| Formula | Symmetry | System | Functional | Pourbaix decomposition energy at pH 7 and 1.23 V [eV per atom] | Fraction of non-O, non-H atoms dissolved or released as gas at pH 7 and 1.23 V [%] | Volume of oxygen-bearing solid decomposition products relative to the original volume at 1.23 V and pH 7 |
|---|---|---|---|---|---|---|
| Na5Cu4O9 | C2/m | pH: 7 | a Pourbaix diagram (r²SCAN, with tabulated energies of ions and oxides) | 0.34 | 56 | 0.4 |